First-principles data

When monoclinic Sr3Mg2Ag4 (space group C2/m) is calculated with DFT-r2SCAN, the volume per atom is 28 Å³ per atom.
When NdVO4 (space group I41/amd) is calculated with DFT-r2SCAN (remark: 4f levels left out), the first-order pressure coefficient of the electronic gap is 8.6 meV/GPa, the calculated band gap volume deformation potential is -1.08 eV, the calculated volume deformation potential of the minimum direct band gap is -1.08 eV and the hydrostatic bulk modulus is 125 GPa. Experimentally, it has a pressure slope of the gap of 9 meV/GPa (roughly, of the absorption edge, by optical absorption, on a single crystal).
We ran HSE06, of the electrons alone, at long wavelengths on monoclinic Ba3W2O9 (space group C2/c) and found that its Δn is 0.117 and its index of refraction is 2.033.
When Pb on Bi's site in YBiO3 (space group Pnma) (in the growth that favours it most) is calculated with r2SCAN with HSE06 band edges, the formation energy E_f of the defect with charge 0 for a Fermi level at the top of the valence band is 0.71 eV and the formation energy E_f of the defect with charge -1 for a Fermi level at the top of the valence band is 1.64 eV.